Cu2GeTe3 (space group Imm2) / mBEEF (remark: doubtful: it includes the strain energy of another functional's geometry) / formation energy -0.15 eV/atom; vs observed: Cu2GeTe3 (phase not stated): formation enthalpy -92 kJ/mol (298 K, EMF)
K2PtF6 (space group P-3m1) / rev-vdW-DF2 / formation energy -2.23 eV/atom; vs observed: formation enthalpy -2055 kJ/mol (at 298 K, by solution calorimetry)
Ta3Mo (space group P21/m) / r2SCAN+SOC (remark: doubtful: it includes the strain energy of another functional's geometry) / formation energy -0.12 eV/atom
Au4 La2 Mg1 Zn3 (space group P4̄m2, No. 115) / r²SCAN / formation energy -0.62 eV/atom
Al1 C1 Ta1 Ti1 (space group P3̄m1, No. 164) / r2SCAN+SOC / formation energy -0.74 eV/atom
C2 In1 Nb4 Te1 (space group P6̄m2, No. 187) / LDA (remark: doubtful: it includes the strain energy of another functional's geometry) / formation energy -0.48 eV/atom
K3MgNp2O9 (space group P3m1) / r2SCAN+U / formation energy -2.62 eV/atom
Ba1 F6 Si1 (space group Fm3̄m, No. 225) / r2SCAN+D4 / formation energy -3.77 eV/atom; vs observed: Ba1 F6 Si1 (R-3m): formation enthalpy -3.749 eV/atom (298 K)
Ti4NiSi4 (space group Pnma) / r²SCAN / formation energy -0.79 eV/atom
Na3EuBi2S6 (space group C2/m) / PET-OMat-S (machine-learned potential) / formation energy -1.03 eV/atom
Ba3 Mg2 (space group P3̄m1, No. 164) / r²SCAN / formation energy 0.02 eV/atom
Ba5P2O2 (space group Ima2) / r2SCAN+rVV10 / formation energy -1.95 eV/atom
Ni3VO5 (space group P-1) / r2SCAN+U / formation energy -1.63 eV/atom
C10H10Br4 (space group P21/c) / r2SCAN+rVV10 / formation energy -0.07 eV/atom
Mo2 S8 Sn1 Ti1 (space group P2/m, No. 10) / HSE06+D3(BJ) / formation energy -0.81 eV/atom
Mg1 N3 Re1 (space group Aem2, No. 39) / r²SCAN / formation energy -0.36 eV/atom
Fe6Co3Ni (space group Amm2) / SOGGA / formation energy 0.03 eV/atom
Cu2Pd4AuSn (space group Amm2) / PET-MAD-S 1.6 (machine-learned potential) / formation energy -0.26 eV/atom
La6SbPSe4 (space group C2/m) / GGA-PBEsol / formation energy -1.83 eV/atom
Cs3NaMnCl6 (space group R-3c) / r2SCAN+U+rVV10 / formation energy -2.11 eV/atom
Na2 Sb2 Th1 (space group P3̄m1, No. 164) / r2SCAN+D3(BJ)-ATM+SOC / formation energy -0.82 eV/atom
CuTaO3 (space group C2/m) / GGA-PBEsol / formation energy -2.10 eV/atom
C2 K2 Mg1 O6 (space group R3̄m, No. 166) / GGA-PBE / formation energy -1.89 eV/atom
Ni1 Pt1 Ru2 (space group P4mm, No. 99) / MS1 / formation energy 0.02 eV/atom
In1 La2 Si1 (space group P4/mmm, No. 123) / WC / formation energy -0.53 eV/atom
Co4 Ir3 Pt1 (space group P4mm, No. 99) / GGA-PBEsol / formation energy 0.08 eV/atom
Cu3 Sn1 (space group R3̄m, No. 166) / r²SCAN / formation energy 0.09 eV/atom; vs observed: Cu3 Sn1 (phase not stated): formation enthalpy -30.1 kJ/mol
Ba4SbPCl2 (space group P2/m) / r2SCAN+rVV10 / formation energy -1.95 eV/atom
Ag2 Cr1 F9 Rb3 (space group P3̄m1, No. 164) / r2SCAN+U / formation energy -2.52 eV/atom
Co4 N1 Ni4 (space group I4/mmm, No. 139), superlattice with 1/1 periodicity / GGA-PBEsol / formation energy 0.02 eV/atom
Fe8 Nb3 Ta1 (space group R3m, No. 160), FM ordering / rVV10 (remark: doubtful) / formation energy -0.18 eV/atom
Ba1 Ga2 O4 (space group Cmc2₁, No. 36) / r²SCAN / formation energy -2.45 eV/atom